DFT results

When TiNb3 (space group P4/mmm, tetragonal) (fixed TiW3 cell) is calculated with DFT (r2SCAN), the density of electronic states g(E) within roughly 0.2 eV on either side of the Fermi level is 1.461 states/eV per atom, the mean Fermi velocity ⟨v_F⟩ is 4.303 10⁵ m/s, the direction-averaged Drude plasma frequency is 7.865 eV, the in-plane Drude plasma frequency is 8.185 eV, the Drude plasma energy ħω_p along the c axis is 7.183 eV and the bulk resistivity × MFP, directional mean is 4.317 10⁻¹⁶ Ω m².
When CaGaC (space group P4/nmm) is calculated with SevenNet-l3i5 (machine-learned potential) (remark: doubtful: the cell is unstable against strain in DFT), the elastic stiffness coefficient c44 is 24.66 GPa, the polycrystalline Poisson's ratio ν (Hill average) is 0.316, the polycrystalline longitudinal elastic wave velocity v_l is 4.995 km s⁻¹, the v_t (polycrystal) is 2.591 km s⁻¹ and the Debye characteristic temperature from elastic data is 328.7 K.
We ran DFT (r2SCAN) on KHgVO4 (space group Cmcm, orthorhombic) and found that its elastic shear modulus is 15.6 GPa and its Young modulus is 42 GPa.
We ran DFT (r2SCAN) on perovskite YGaO3 (space group Pnma) (no spin) and found that its E_f is -3.00 eV/atom.
When ScGeSi (space group Cmcm) (wavelength: 633, thickness: 10) is calculated with DFT (PBEsol), the chroma is 1, the flat-surface absorptance averaged over the solar spectrum is 37 %, the T_vis (daylight, 10 nm thick film) is 20 %, the bandwidth of hyperbolic dispersion is 0.00 eV, the difference in reflectivity between polarization directions at a wavelength of 633 nm is 7 points and the mean absorption cross section per unit volume of a small sphere in water at wavelengths from 400 to 700 nm is 13.4 μm² per μm³.
When Na5SbS4I2 (space group Amm2, orthorhombic) is calculated with r²SCAN+rVV10, the frequency of the softest optical mode at the Brillouin-zone center is 41 1/cm, the top of the phonon spectrum at Γ with the LO–TO correction applied is 396 1/cm and the average frequency ω_avg of the polar lattice vibrations is 122 1/cm.
When ordered Ge0.5Si0.5O2 (space group P2_1/c, monoclinic) is calculated with DFT (r2SCAN), the theoretical lowest direct bandgap is 3.435 eV.
When CuCd2O2Cl2 (space group I4/mmm, tetragonal) is calculated with r²SCAN linear response, the spin-wave bandwidth (linear response) is 491 meV, the paramagnetic Curie temperature θ_p from linear-response theory is -247 K, the spin-wave velocity (linear response) is 166.0 km s⁻¹ and the linear-response MFA antiferromagnetic transition temperature T_N is 466 K.
We ran DFT (r2SCAN) on CsFeSiO4 (space group Cc) and found that its highest magnetic moment on any atom is 3.53 μ_B, its volume magnetization μ_0M is 0.00 T and its FM stabilisation energy against the most favourable competing order is -300 meV per magnetic atom.
When orthorhombic GeS is calculated with hybrid DFT (HSE06), the theoretical bandgap is 1.76 eV. Experimentally, it has a band gap of 1.6 eV.
We ran HSE06 with spin-orbit coupling on LiLaSnSe4 (space group Ama2, orthorhombic) and found that its HSE06 Rashba coefficient α_R at the CBM is 0.09 eV Å, its single-axis share of the spin texture at the conduction band minimum in HSE06 is 95 %, its overall uniaxial spin fraction at the conduction band minimum in HSE06 is 95 %, its valence-band-edge valley splitting calculated with HSE06 is 0.000 meV and its difference between the minimum direct gap and the fundamental gap (HSE06+SOC) is 0.00 eV.
We ran DFT (PBEsol) on hexagonal Li3Sb and found that its mean atomic volume is 19.3 Å³/atom. In experiments on it, the volume is 19.88 Å³/atom (diffraction).
We ran r²SCAN+rVV10 on Ta5S8 (space group P2/m, monoclinic) (ISPIN = 1) and found that its calculated density is 8.26 g/cm³, its cohesive energy is 6.32 eV/atom and its Fermi-level density of states is 0.212 per eV per atom.
We ran MACE-MPA-0 (machine-learned potential) on MgCN2 (space group R-3m) (+1.2% biaxial strain in the (0001) plane) and found that its E_strain is 2.238 meV atom⁻¹ and its mean biaxial stress (tension positive) is 2.538 GPa.
When Mg2AlF7 (space group Cm, monoclinic) is calculated with hybrid DFT (HSE06), the mean atomic volume is 11.7 Å³/atom.
We ran DFT (r2SCAN) on Ca2Mg3Al (space group P6_3/mmc, hexagonal) and found that its mean atomic volume is 26.1 Å³/atom.